We ran r²SCAN+U on CaMn₂P₄O₁₄ (P1) and found that its elastic constant C11 is 238 GPa, its elastic constant C12 is 50.2 GPa, its elastic constant C13 is 34.5 GPa, its elastic constant C22 is 185 GPa, its elastic constant C23 is 30.0 GPa and its elastic constant C33 is 66.7 GPa.

When V2IrPd (P4/mmm) is calculated with DFT-r2SCAN, the Drude plasma frequency is 4.52 eV, the Fermi velocity v_F (rms) is 3.86 ×10⁵ m/s, the resistivity–mean free path product (ρλ) is 11.0 ×10⁻¹⁶ Ω m², the smallest intraband plasma frequency is 3.95 eV, the largest principal value of ω_p is 4.78 eV and the product of resistivity and electron mean free path along the most favourable axis is 9.78 ×10⁻¹⁶ Ω m².

When BeO (P42/mnm) (-1% biaxial strain in the (110) plane) is calculated with GW (G0W0@r²SCAN), the calculated band gap is 10.46 eV. Measurements on unstrained BeO (P63mc) find a band gap of 10.59 eV (ground-state structure, not zinc-blende; at Γ).

We ran DFT-HSE06 on Cu9Zn2Ge (P4/mmm) and found that its N(E) within ~0.4 eV of E_F is 0.204 states/eV per atom.

When thallium manganese plutonium chloride (Tl₂MnPuCl₈) (P1̄) is calculated with r²SCAN+U, the atomic volume is 31.4 A^3/atom.

We ran DFT-r2SCAN on calcium iridium oxide (CaIrO₃) (P6₃22) and found that its atomic volume is 13.5 A^3/atom. When CaIrO3 (Cmcm) is measured, the volume is 11.34 Å³/atom (298 K, diffraction).

We ran DFT-r2SCAN on the Ta-Rh-Ir compound TaRh₂Ir₈ (C2/m) and found that its Re(ε) at 633 nm is -21 and its absorptive part ε_2 of the complex permittivity for 633 nm light is 37.

We ran DFT-r2SCAN on the La-Cu-In compound LaCu₆In₆ (Immm) and found that its occupation n_5d per La atom is 2.7, its E_F-referenced center of mass of the occupied La 5d partial DOS is -2.44 eV, its occupation n_4f per La atom is 0.1, its E_F-referenced center of mass of the occupied La 4f partial DOS is -1.85 eV, its occupation n_3d per Cu atom is 9.7 and its E_F-referenced center of mass of the occupied Cu 3d partial DOS is -3.18 eV.

We ran rVV10 on molybdenum sulfide (MoS₂) (R3̄m) and found that its calculated band gap is 0.00 eV.

We ran DFT-r2SCAN on calcium lanthanum bismuth oxide (CaLa₂BiO₆) (R3) and found that its d_NN(Bi–O) is 2.25 Å, its d_NN(Ca–O) is 2.32 Å and its d_NN(La–O) is 2.39 Å.

When Y2ScAg (Imm2) is calculated with DFT-r2SCAN, the Re(ε) at 633 nm is -0.12 and the absorptive part ε_2 of the complex permittivity for 633 nm light is 13.

We ran PBEsol+DMFT at 600 K with a fixed double counting, paramagnetic on rhombohedral Al₈Mn₅ and found that its paramagnetic DMFT band gap is 0.0 eV, its largest instantaneous local magnetic moment along one axis from DMFT is 2.87 μB and its largest long-lived local moment along one axis in paramagnetic DMFT is 2.31 μB.

When indium niobium fluoride (InNbF₈) (Amm2) is calculated with rev-vdW-DF2, the atomic volume is 12.7 A^3/atom.

We ran DFT-r2SCAN on the Fe-Ni-Pt compound Fe₄Ni₂Pt (P4/mmm) and found that its absolute value of the spin polarization at E_F is 53 %.

We ran DFT-r2SCAN on strontium tantalum phosphide (Sr₄TaP) (P2₁/m) (remark: the magnetic order is undecided) and found that its largest local moment is 0.06 μB, its saturation magnetic polarisation J_s is 0.00 T and its absolute value of the spin polarization at E_F is 10 %.

We ran DFT-r2SCAN on the Ba-Sr-Rh-Au compound Ba₆Sr₂RhAu (Fm3̄m) and found that its calculated electronic band gap E_g with SOC included is 0.00 eV.